φ-AgIn₂ (I4/mcm); DFT (PBEsol); lattice constant a 6.827 angstrom; unit-cell parameter c 5.600 angstrom; mass per unit volume 8.588 g/cc; mean nearest-neighbour (NN) spacing 2.892 angstrom; shortest bond length from Ag to its first coordination sphere 2.800 angstrom; longest Ag bond length in the first coordination shell 2.937 angstrom [observed: a = 6.869, c = 5.604 Å (tetragonal)]
CrB-type vanadium monoboride; DFT (PBEsol); electron-phonon resistivity at 300 K 9.1 uOhm cm [observed: resistivity = 35 μΩ cm (293 K)]
NaTaO3 (R-3); DFT (r2SCAN); mass per unit volume 6.53 g/cc; energy above the lowest-energy combination of other phases 28 meV atom⁻¹; E_coh per atom 6.38 eV per atom [observed: NaTaO3 (Pnma): density = 7.127 g/cm³ (single crystal)]
LaRh₂Si₂ (I4/mmm); r²SCAN+rVV10; ΔEf -1.13 eV per atom
N-doped ZnSe (10^15.87 cm⁻³) grown at 1000 °C with an anion share of 1; VASP (PBEsol with hybrid band edges) (remark: in holes, at the solubility limit); base-10 logarithm of the doping limit per cm³ 15.56
CaHg₂ (P6/mmm); the RPA on formation and cohesion (on PBEsol's orbitals); atomisation energy per atom within the random phase approximation (RPA) 1.22 eV per atom; ΔEf^RPA -0.49 eV per atom [observed: CaHg2 (phase not stated): formation enthalpy = -169 kJ/mol (298 K, Knudsen effusion mass spectrometry)]
KLi₂(OH)₃ (P2₁/m); r²SCAN+rVV10; calculated E_gap 5.49 eV
WMoTeSe₃, 2D slab; LAK (remark: doubtful: it includes the strain energy of another functional's geometry); ΔE_mix vs. isostructural 2D WMoSe₄ and 2D WMoTe₄ 10.59 meV atom⁻¹
LiCH₃S (P2₁/m); hybrid DFT (HSE06); calculated E_gap 3.63 eV
magnesium germanium nitride (R3m), biaxially strained by +1.5% in the (0001) plane; DFT (PBEsol); lattice constant a 3.248 angstrom; unit-cell parameter c 16.11 angstrom; mass per unit volume 4.231 g/cc; mean nearest-neighbour (NN) spacing 1.888 angstrom; strain perpendicular to the (0001) plane -0.587 % [observed: unstrained MgGeN2 (Pna21): density = 4.41 g/cm³ (X-ray density, X-ray powder diffraction)]
Pb₂SnF₆ (Cm); DFT (r2SCAN); energy above the lowest-energy combination of other phases 44 meV atom⁻¹
Cs₂SnGeI₆ (Amm2); r²SCAN+rVV10; net spin moment 0.00 μB per atom
AuAg₂Sn (P3m1); DFT (PBEsol); density of states N(E) averaged over approximately EF ± 0.2 eV 0.283 states/eV per atom; elastic constant C11 114.2 GPa; elastic constant C12 91.51 GPa; elastic constant C13 82.84 GPa; elastic constant C33 147.3 GPa; elastic constant C44 -0.90 GPa
SrPtN (P4₂/mmc); phonons alone in r²SCAN, at 300 K; electron MFP at 300 K from r²SCAN 34.0 nm
L12 NbRu₃; DFT (r2SCAN); mass per unit volume 11.33 g/cc; E_coh per atom 6.48 eV per atom; N(EF) 1.03 per eV per atom
O3-NaRhO₂ (R-3m), under biaxial strain of -4.5% in the (0001) plane, other dimensions fixed; HSE06@PBE; calculated E_gap 3.34 eV [observed: unstrained NaRhO2 (R-3m): band gap = 1.8 eV (298 K, UV-vis diffuse reflectance)]
IrTeBr (F-43m); r²SCAN+rVV10; net spin moment 0.00 μB per atom
PbFCl-type lanthanum sulfofluoride; hybrid DFT (HSE06); calculated minimum direct band gap 2.39 eV [observed: optical gap = 2.8 eV (at an unstated temperature)]
half-Heusler ScNiSb (F-43m), +2.4% [001] uniaxial strain; DFT (PBEsol); lowest ω_opt(Γ) (< 0 if imaginary) 192.6 1/cm; lattice thermal conductivity at 300 K, averaged over x, y and z 13.19 W m-1 K-1; lattice contribution to the thermal conductivity normal to the c axis at 300 K 13.74 W m-1 K-1; phonon thermal conductivity along the c-axis at 300 K 12.07 W m-1 K-1; κl,avg (300 K, no isotope scattering) 13.61 W m-1 K-1 [observed: unstrained ScNiSb (F-43m): thermal conductivity = 8.1 W/(m K) (295 K, measured total)]
RhAl₃ (Pm-3m); PET-OMAD-S (machine-learned potential); lowest ω_opt(Γ) (< 0 if imaginary) 130.1 1/cm
LiUO₂(BO₃) (P-1); r²SCAN, of the electrons alone, at long wavelengths; birefringence magnitude 0.246; refractive index (RI) 1.873
alpha-stannous telluride; DFT (r2SCAN); mass per unit volume 6.22 g/cc; energy above the lowest-energy combination of other phases -110 meV atom⁻¹; E_coh per atom 3.03 eV per atom [observed: SnTe (Fm-3m): cohesive energy = 568 kJ/mol (heats of formation); SnTe (β, cubic, Fm-3m): density = 6.445 g/cm³]
Ag2S (Cmcm); r²SCAN+D4; mass per unit volume 7.01 g/cc; energy above the lowest-energy combination of other phases -46 meV atom⁻¹ [observed: Ag2S (acanthite, monoclinic, P21/c): density = 7.317 g/cm³]
GaAlN₂ (R-3m), biaxially strained by -1% in the (11-20) plane; DFT (PBEsol); bulk elastic modulus 266 GPa
Ba3NbSbAs2O (Pnma); hybrid DFT (HSE06); calculated minimum direct band gap 1.52 eV
SrGaSiH (P3m1), +1% biaxial strain in the (0001) plane; DFT (PBE); hole effective mass mh* harmonically averaged over directions 0.487 m0; total energy per atom referenced to zero strain 1.572 meV atom⁻¹; mean in-plane stress σ∥ (positive = tensile) 1.526 GPa
Cs₂CoSe₂ (Ibam); r²SCAN+rVV10; net spin moment 0.00 μB per atom
W₂PdB₂ (Immm); DFT (PBE) (remark: doubtful: it includes the strain energy of another functional's geometry); ΔEf -0.18 eV per atom
Ba₃ReN₄I (P2₁/m); r²SCAN+rVV10; ΔEf -1.27 eV per atom
InSbTe3 (C2/m), sheet, 2 layers; PBE+D3(BJ); cleaving energy 0.45 J/m^2
PtInAl (R-3m), wavelength: 633, thickness: 10; PBEsol, for the best-conducting or the mean polarisation (remark: above a zero of ε1 at 2.61 eV that is too damped to count); lowest plasmon energy (best-conducting or mean polarization) 14.07 eV
Be₂TiO₄ (P2₁2₁2); r²SCAN, for one domain at 0 K; absolute c-axis piezoelectric strain coefficient d33 0.0 pC/N